Computed values

- thallium manganese chromium fluoride Tl$_2$MnCrF$_6$ (I4/mmm): r2SCAN+U heat of formation -2.50 eV per atom
- calcium ruthenium tin nitride Ca$_2$RuSnN (P4/mmm): r2SCAN abs(m$_{spin}$) on Ru (SOC) 0.30 Bohr magnetons
- samarium aluminum germanide Sm$_2$Al$_3$Ge$_4$ (Cmce): r2SCAN (remark: metallic, and in good metals electrons carry most of the heat) B/G 1.83, longitudinal sound velocity v$_L$ 4.71 km s⁻¹, transverse sound velocity 2.65 km s⁻¹, average acoustic velocity 2.94 km s⁻¹, Debye temp. 324 K, minimum lattice thermal conductivity 0.76 W/mK
- non-crystalline silicon yttrium aluminum oxide (Si$_{0.43}$Y$_{0.34}$Al$_{0.23}$O$_{1.715}$): HSE06 (remark: a learned potential made the glass) calculated band gap (tail states included) 5.842 eV
- Zn2GaO2N (Cmc21), interstitial H: HSE06 transition level ε(+1/0) measured from the VBM 2.61 eV, transition level ε(+1/0) measured down from the CBM 0.03 eV
- BaLa2MgCo (P4/mmm): r2SCAN volume 32.0 Å³/atom
- actinium aluminum tungsten oxide AcAlWO$_6$ (P-31c): r2SCAN mean Bader charge on aluminum atoms 2.59 e, mean Bader charge on actinium atoms 2.44 e, mean Bader charge on tungsten atoms 3.16 e, mean Bader charge on oxygen atoms -1.36 e
- silver copper ruthenium oxide AgCuRuO$_4$ (Imma): r2SCAN elastic stiffness C44 49.0 GPa, elastic stiffness C66 10.7 GPa
- V$_3$OI$_7$ (P3m1): r2SCAN+U+rVV10 E$_{exf}$ 14.0 meV Å⁻², exfoliation energy per atom 64 meV atom⁻¹, work function difference ΔΦ between the two faces of the monolayer 0.18 eV
- zinc-blende ZnS (F-43m), Cl on S's site next to Cl on S's site: HSE06 (remark: the host may rearrange around Cl_S–Cl_S(0)) metastable transition level ε(+1/0) measured from the VBM 2.36 eV, metastable transition level ε(+1/0) measured down from the CBM 1.02 eV
- magnesium manganese phosphide MgMn$_6$P$_4$ (P-6m2): r2SCAN+DMFT at 600 K with a fixed double counting minimum of the magnetic-ion character at the VBM and at the CBM (DMFT, 0 if gapless or if the gap is set by a wide band) 0.00 %
- lead yttrium telluride PbY$_2$Te$_4$ (Pnma): HSE06 heat of formation -1.31 eV per atom
- intermetallic Ni$_2$Pd$_2$Pt$_5$ (I4/mmm), hydrogen in an interstitial position (H$_{\mathrm{i}}$): r2SCAN E$_{bind}$ (single H interstitial) 0.05 eV, relaxation volume of one H interstitial 3.5 Å³, Δμ$_{tot}$ of the cell upon incorporation of a single H atom -1.13 Bohr magnetons, drop in the cell's total magnetization with one H atom added 1.13 Bohr magnetons
- CaFe2O4-type BaEr$_2$O$_4$: r2SCAN ⟨V$_{Bader}$⟩(Ba) 21.9 Å³, ⟨V$_{Bader}$⟩(Er) 12.8 Å³, ⟨V$_{Bader}$⟩(O) 14.6 Å³
- cubic Laves phase NpNi$_2$: PBEsol volume 13.8 Å³/atom; vs observed: volume = 14.90 Å³/atom (diffraction)
- MgPb2As2 (Cmc21): r2SCAN+rVV10 shifted to the HSE06 gap calculated energy difference ΔE (absorption onset minus band gap) 0.40 eV, direct absorption onset at α = 10 μm⁻¹ 1.11 eV, direct absorption coefficient at 589 nm 56 per μm, photovoltaic efficiency limit of a 0.5 μm film from direct optical transitions 5.6 %
- ordered scheelite-type bismuth iron molybdate: r2SCAN+U (remark: without scattering by spins) κ$_{ph}$,a (300 K, r2SCAN+U BTE) 1.57 W/mK, b-axis lattice thermal conductivity κ$_l$ at T = 300 K from Boltzmann transport theory at the r²SCAN+U level 1.12 W/mK, κ$_L$ along c at 300 K (r2SCAN+U, phonon BTE) 1.92 W/mK, lattice thermal conductivity along the most conductive direction at 300 K (BTE, r2SCAN+U) 1.94 W/mK, r2SCAN+U BTE mean phonon thermal conductivity at 300 K neglecting phonon-isotope scattering 1.51 W/mK
- cobalt gallium aluminum boride Co$_5$GaAl$_2$B$_2$ (P4/mbm), neutral gallium vacancy (V$_{\mathrm{Ga}}$), Ga-rich: r2SCAN formation energy before geometry optimization 2.25 eV, change in total magnetic moment 0.0 Bohr magnetons
- vacancy-ordered double perovskite cesium hafnium bromide (Fm-3m), started as Fm-3m: r2SCAN+D3(BJ) (remark: without LO-TO splitting) ω$_{max}$(Γ) 203 cm^-1
- titanium gold zinc carbide Ti$_4$AuZnC$_2$ (P-6m2), (11-20) facet, 4.5 Å film: HISS (remark: doubtful: it includes the strain energy of another functional's geometry) surface energy γ 2.41 J m-2
- titanium palladium germanide TiPdGe (P31m), substitutional silicon on the palladium site (Si$_{\mathrm{Pd}}$), 1 in 9: r2SCAN a 6.523 angstrom, unit-cell edge length c 3.791 angstrom, mean distance between the dopant and its 4 nearest neighbours 2.566 angstrom, relative change in volume per atom -0.158 %
- titanium nickel telluride TiNi$_2$Te$_3$ (P2$_1$/m), neutral tellurium vacancy (V$_{\mathrm{Te}}$) (next to 3 Ni and 1 Ti), 24-atom cell, from the pure elements: r2SCAN (remark: doubtful: it includes the strain energy of another functional's geometry) formation energy E$_f$ 2.71 eV
- AlGaN$_2$ (000-1) with an YIr$_2$ overlayer: r2SCAN interfacial energy per unit area (γ$_{int}$) 1.30 J m-2
- film of La (111) on Ti-terminated Ti$_5$Si$_3$ (10−11): r2SCAN+rVV10 work of separation 2.73 J m-2, work of adhesion (capped at twice the metal surface energy) 1.70 J m-2, wetting angle 0 deg, film–substrate separation 2.00 angstrom